| compound | space group | system | functional | remark | result | lab value |
|---|---|---|---|---|---|---|
| PbY2O5 | Pbam | - | r²SCAN | - | E<sub>f</sub> -2.78 eV atom⁻¹ | - |
| Zr4VCrN6 | C2/m | - | HSE06 | - | theoretical band gap E<sub>g</sub> 0.00 eV | - |
| Sb<sub>2</sub>Te<sub>3</sub> | Fdd2 | - | SevenNet-0 (machine-learned potential) | - | average volume per atom 35.8 Å³ per atom | Sb2Te3 (R-3m): volume 31.97 Å³/atom (302 K, diffraction) |
| Li<sub>5</sub>Sr<sub>2</sub>Ag<sub>5</sub> | Pmmm | - | r²SCAN | - | worst-axis ρ<sub>0λ</sub> 21.0 ×10⁻¹⁶ Ω m² | - |
| ZnInRhO4 | Imma | at 300 K | r²SCAN | - | cutoff frequency for 50% of the phonon heat transport in 100 nm grains 87 cm-1; cutoff frequency for 90% of the phonon heat transport in 100 nm grains 218 cm-1 | - |
| CsHfON | Pca2<sub>1</sub> | - | r²SCAN | - | effective mass of electrons 1.20 m_e | - |
| MoSi<sub>3</sub>C<sub>4</sub> | Fmm2 | - | GAM | - | net magnetization 0.25 Bohr magnetons per atom | - |
| GdZnAl | P63/mmc | - | r²SCAN | - | average volume per atom 21.0 Å³ per atom | - |
| PbYb<sub>2</sub>Se<sub>4</sub> | Pnma | - | r²SCAN+rVV10 | - | Se 4p PDOS per atom integrated over occupied states 4.6; centroid of the occupied Se 4p PDOS (E<sub>F</sub> = 0) -1.83 eV | - |
| ZnSeF6 | P-31c | - | r²SCAN+rVV10 | - | E<sub>f</sub> -2.12 eV atom⁻¹ | - |
| RbNpVBr<sub>6</sub> | P-31c | - | r²SCAN+U+rVV10 shifted to the HSE06 gap | - | refractive index n (λ → ∞) 1.73; ε<sub>inf</sub> 3.00; index of refraction n for 589 nm light 1.76; static electronic birefringence 0.046; birefringence at a wavelength of 589 nm 0.053; Abbe value 35 | - |
| Sc<sub>2</sub>Mn<sub>2</sub>Ni<sub>3</sub>Rh | Fmmm | - | PBEsol+DMFT | - | maximum long-time d-shell magnetic moment in the paramagnetic phase 3.635 μB; max. d-shell μ<sub>inst</sub> 3.768 μB | - |
| LiVP<sub>2</sub>Se<sub>6</sub> | C2 | - | r²SCAN+rVV10 | - | net magnetization 0.20 Bohr magnetons per atom | - |
| Li<sub>2</sub>WS<sub>3</sub> | R-3c | - | PET-OMat-S (machine-learned potential) | - | B<sub>0</sub> 81 GPa | - |
| Dy5Tc2O12 | C2/m | - | r²SCAN | - | electron effective mass for density of states calculations 8.3 m_e; effective DOS N<sub>c</sub> (T = 300 K) 6e+20 per cm³; energy of the next same-spin conduction band above the lowest conduction band 0.94 eV; m<sub>h</sub> 4.5 m_e; density-of-states mass m<sub>d</sub>* for holes 5.4 m_e; effective valence band density of states (300 K) 3.2e+20 per cm³ | - |
| LaZnPO | P4/nmm | self-trapped hole | r²SCAN | no self-trapped carrier was found | trapping energy E<sub>trap</sub> 0.00 eV | - |
| MoIr | P4/mmm | - | r²SCAN | - | electric field gradient V<sub>zz</sub> at Mo 1.12 ×10²¹ V/m²; η of the EFG at Mo 0.00; size of the Mo NMR quadrupolar coupling C<sub>Q</sub> 0.598 MHz; Mo NQR frequency ν<sub>NQR</sub> (highest line) 0.179 MHz | - |
| YCo<sub>2</sub> | P6/mmm | - | r²SCAN | - | average volume per atom 17.6 Å³ per atom | YCo2 (Fd-3m): volume 15.65 Å³/atom (diffraction) |
| ScV<sub>2</sub>Pt<sub>9</sub> | P4/mmm | - | r²SCAN | - | theoretical energy gap including spin-orbit interaction 0.00 eV | - |
| CsTeF<sub>5</sub> | Pnma | - | r²SCAN | - | ω<sub>max</sub> 619 cm-1; highest zone-centre LO frequency 619 cm-1; centroid of the phonon DOS 228 cm-1; Debye characteristic temperature from the first moment of the phonon spectrum 437 K; largest frequency gap in the phonon band structure 82 cm-1; energy of zero-point lattice vibrations 42.3 meV/atom | - |
| TaNb<sub>2</sub>W<sub>4</sub>Ti | R-3m | - | r²SCAN | - | E<sub>f</sub> -0.04 eV atom⁻¹ | - |
| ScGe | Cmcm | - | HSE06 | - | average volume per atom 19.0 Å³ per atom | - |
| Ga3Al6Sb5As4 | C2 | - | HSE06 | - | theoretical minimum direct energy gap 1.90 eV | - |
| CuInTeS | I2<sub>1</sub>2<sub>1</sub>2<sub>1</sub> | - | r²SCAN+rVV10 | - | B<sub>0</sub> 62 GPa | - |